Computed values

With DFT (LDA), we obtain for NaCl-type BaTe a cell volume per atom of 40.6 A^3/atom. As measured, it has a volume of 42.62 Å³/atom (diffraction).
With r2SCAN+rVV10, we obtain for cubic TlCdF3 (Pm-3m, #221) a cell volume per atom of 16.8 A^3/atom.
With DFT-PBEsol, we obtain for rutile IrO2 (+1.2% biaxial strain in the (001) plane) a cell volume per atom of 10.7 A^3/atom. In the lab, unstrained IrO2 (P42/mnm) shows a volume of 10.68 Å³/atom (diffraction).
Calculations on cubic BAs (F-43m, #216) with AM05 yield a cell volume per atom of 13.6 A^3/atom. In the lab, it shows a volume of 13.63 Å³/atom (diffraction).
With BKS (force field), we obtain for SiO2 (P6522) (+0.75% uniaxial strain along [0001]) a cell volume per atom of 18.2 A^3/atom. Experimentally, unstrained SiO2 (P3221) has a volume of 12.56 Å³/atom (diffraction).
With DFT (r2SCAN), we obtain for monoclinic Cu2MgGeO4 (C2/c, #15) a cell volume per atom of 10.8 A^3/atom.
Calculations on CdI2-type HfTe2 with DFT (r2SCAN) yield a cell volume per atom of 32.5 A^3/atom.
Calculations on trigonal BaZn2(PO4)2 (P321, #150) with DFT (LDA) yield a cell volume per atom of 14.5 A^3/atom. Experimentally, BaZn2(PO4)2 (P21/c) has a volume of 14.78 Å³/atom (diffraction).
With r2SCAN+rVV10, we obtain for orthorhombic GdLuS3 (Cmcm, #63) a cell volume per atom of 22.0 A^3/atom.
Calculations on rhombohedral Ta2NbB6 (R-3m, #166) with DFT-PBEsol yield a cell volume per atom of 9.1 A^3/atom.
Calculations on hexagonal U3Pt2Si4 (P-62m, #189) with DFT (r2SCAN) yield a cell volume per atom of 19.8 A^3/atom.
With DFT (r2SCAN), we obtain for orthorhombic Mg2SiS4 (Pnma, #62) a cell volume per atom of 23.9 A^3/atom.
Calculations on monoclinic MgZn2O3 (C2, #5) (C2 order with 56% unlike pairs) with MACE-MPA-0 (machine-learned potential) yield a cell volume per atom of 12.3 A^3/atom.
With r2SCAN+rVV10, we obtain for cubic ordered TlI0.5Br0.5 (Fm-3m, #225) a cell volume per atom of 33.8 A^3/atom.
With DFT (r2SCAN), we obtain for tetragonal NaLiMgSn (P4/nmm, #129) (no spin) a cell volume per atom of 21.4 A^3/atom.
Calculations on orthorhombic Cs2TiAs2 (Ibam, #72) with r2SCAN+rVV10 yield a cell volume per atom of 36.7 A^3/atom.
With DFT (r2SCAN), we obtain for tetragonal CsVWO6 (P41, #76) a cell volume per atom of 14.8 A^3/atom.
Calculations on tetragonal ZrRuCoSi2 (I-4m2, #119) with DFT (r2SCAN) yield a cell volume per atom of 14.5 A^3/atom.
With PET-OMat-S (machine-learned potential), we obtain for cubic NiCu2Al (F-43m, #216) a cell volume per atom of 12.0 A^3/atom.
Calculations on PdCuH2 (R-3m) with DFT (r2SCAN) yield a cell volume per atom of 8.0 A^3/atom.
With DFT-PBE, we obtain for orthorhombic Pd2InSb (Pmma, #51) a cell volume per atom of 19.5 A^3/atom.
With DFT-PBEsol, we obtain for Ir2CS (P63/mmc) a cell volume per atom of 12.6 A^3/atom.
Calculations on hexagonal SrMg2Ag3 (P6/mmm, #191) with DFT (r2SCAN) yield a cell volume per atom of 22.8 A^3/atom.
Calculations on hexagonal Ti2Ga (P63/mmc, #194) with DFT-PBEsol yield a cell volume per atom of 15.6 A^3/atom. When Ti2Ga (P63/mmc) is measured, the volume is 16.15 Å³/atom (diffraction).